DFT results

We ran PBEsol+DMFT on a (010)-oriented surface of hafnium titanium tantalum nitride (Hf3Ti2TaN6) (C2/m, #12) (4.7 Å thin film) and found that its Sommerfeld coefficient is 23.58 mJ/(mol K²).
When Ti4AsSe5 (C2/m, #12) is calculated with r2SCAN, the E_above_hull is 72 meV atom⁻¹, the cohesive energy is 4.64 eV per atom, the density of states at the Fermi level is 0.56 per eV per atom, the band value of the electronic specific heat coefficient is 13.2 mJ/(mol K²) and the density is 5.37 g/cc.
We ran r2SCAN on yttrium manganese boride (YMn2B2) (C2/c, #15) and found that its E_above_hull is 102 meV atom⁻¹, its cohesive energy is 4.92 eV per atom, its density of states at the Fermi level is 0.24 per eV per atom, its band value of the electronic specific heat coefficient is 2.80 mJ/(mol K²) and its density is 5.52 g/cc.
We ran a learned potential, harmonic, on a structure that the potential relaxed and DFT didn't on Gd2SnGeO7 (Imma, #74) and found that its upper-to-lower edge frequency ratio of the lowest phonon band gap (machine-learning potential, 1 if no gap) is 1, its ZPE (MLIP) is 67.3 meV atom⁻¹ and its vibrational entropy at 298 K from a machine-learning potential is 212 J/(mol K).
As measured, PtSi (Pnma) has a linear thermal expansion coefficient of 14 10⁻⁶/K (298 K) and a linear thermal expansion coefficient of 12.9 10⁻⁶/K (along c, from room temperature to about 950 K, by x-ray diffraction, on a powder). When platinum silicide (PtSi) (P4/nmm, #129) is calculated with r2SCAN, the lowest Γ-point phonon frequency excluding acoustic modes (imaginary reported as negative) is 98.59 cm-1, the isotropically averaged linear thermal expansion coefficient (TEC) at 300 K is 10.62 ppm/°C, the linear thermal expansivity normal to the c-axis at 300 K is 13.24 ppm/°C, the linear thermal expansion coefficient parallel to the c axis at 300 K is 5.372 ppm/°C, the overall Grueneisen parameter (T = 300 K) is 2.342 and the constant-pressure heat capacity at 300 K is 46.56 J/(mol K).
When La(SeO4)F (C2/m, #12) is calculated with r2SCAN, the constant-volume heat capacity at 50 K is 35.7 J/(mol K), the constant-volume heat capacity at 100 K is 72.1 J/(mol K), the constant-volume heat capacity at 200 K is 113.4 J/(mol K), the constant-volume heat capacity at 298 K is 134.4 J/(mol K), the constant-volume heat capacity at 600 K is 160.3 J/(mol K) and the constant-volume heat capacity at 1000 K is 168.7 J/(mol K).
As measured, Ga2O3 (C2/m) has a linear thermal expansion coefficient of 3.65 10⁻⁶/K (295 K, powder X-ray diffraction), a heat capacity of 91.8 J/(mol K) (298 K) and a standard entropy of 20.31 cal/(mol K) (β, 298 K). We ran PBEsol on β-gallium oxide (Ga2O3) (C2/m, #12) and found that its lowest Γ-point phonon frequency excluding acoustic modes (imaginary reported as negative) is 105.6 cm-1, its isotropically averaged linear thermal expansion coefficient (TEC) at 300 K is 5.080 ppm/°C, its overall Grueneisen parameter (T = 300 K) is 0.875, its constant-pressure heat capacity at 300 K is 93.55 J/(mol K) and its absolute entropy at 298.15 K is 89.95 J/(mol K).
We ran PBEsol+DMFT on Mo2CSi (Pmn21) and found that its Sommerfeld coefficient is 5.892 mJ/(mol K²).